Compound, Symmetry, Method, Volume per atom [A^3/atom], observed
KLaO2, R-3m, DFT (LDA), 18, volume 18.49 Å³/atom (diffraction)